DFT results

## C18H13BrSe (P-1)
HSE06 hybrid DFT results
theoretical VBM–CBM gap: 3.28 eV

## Na3LaEr2S6 (C2/m)
r2SCAN meta-GGA results
remark: 4f levels left out
theoretical VBM–CBM gap: 2.83 eV

## MgHfF6 (Fm-3m)
HSE06 hybrid DFT results
theoretical VBM–CBM gap: 9.73 eV

## BaAg2SnSe4 (I-42m)
HSE06 hybrid DFT results
theoretical VBM–CBM gap: 0.65 eV
measured: BaAg2SnSe4 (orthorhombic, I222): band gap = 1.42 eV

## RaAsH (R3m)
HSE06 hybrid DFT results
theoretical VBM–CBM gap: 1.52 eV

## KAuTe (F-43m)
DFT-LDA results
theoretical VBM–CBM gap: 0.00 eV

## Na2AgScCl6 (R3)
HSE06 hybrid DFT results
theoretical VBM–CBM gap: 4.58 eV

## Ag6TeO6 (R-3)
HSE06 hybrid DFT results
theoretical VBM–CBM gap: 1.21 eV

## TmYH2Br4 (P-6m2)
HSE06 hybrid DFT results
remark: 4f levels left out
theoretical VBM–CBM gap: 4.56 eV

## Au6Cu5In (P2/m), (001) surface plane, 13.3 Å thick film
HSE06 hybrid DFT results
theoretical VBM–CBM gap: 0.00 eV

## ZnAl2Se4 (Fd-3m)
G0W0 with spin-orbit coupling results
theoretical VBM–CBM gap: 2.87 eV
measured: ZnAl2Se4 (I-4): band gap = 3.52 eV (13 K, optical energy gap)

## GaAlSb2 (I-42d)
GW (G₀W₀@HSE06) results
theoretical VBM–CBM gap: 1.65 eV